Calculated properties

1. Ca2AuAs (Fm-3m, #225): r²SCAN phonon cutoff frequency 250 cm^-1, average phonon wavenumber 118 cm^-1, Debye temp. (from avg. phonon frequency) 226 K, largest frequency gap in the phonon band structure 18 cm^-1, vibrational zero-point energy 22.0 meV per atom, specific heat at constant volume at 298 K 0.274 kJ/(kg K)
2. spinel CoRh2O4: r²SCAN+U and HSE06 ε∞ 6.15, ionic contribution to the dielectric constant 3.94, RI 2.48, optical birefringence 0.000, reflectance in the transparent region below the gap 0.181, clamped-ion polarisability 11.7 Å³ per formula unit
3. Ti3O2N2 (Cmmm), (010) surface: RPBE nitrogen adsorption energy calculated with the RPBE functional 1.45 eV
4. C-type Lu2Si2O7: HSE calculated lowest direct bandgap 6.54 eV; vs experiment: optical gap 7.15 eV (10 K, exciton peak in synchrotron VUV luminescence excitation)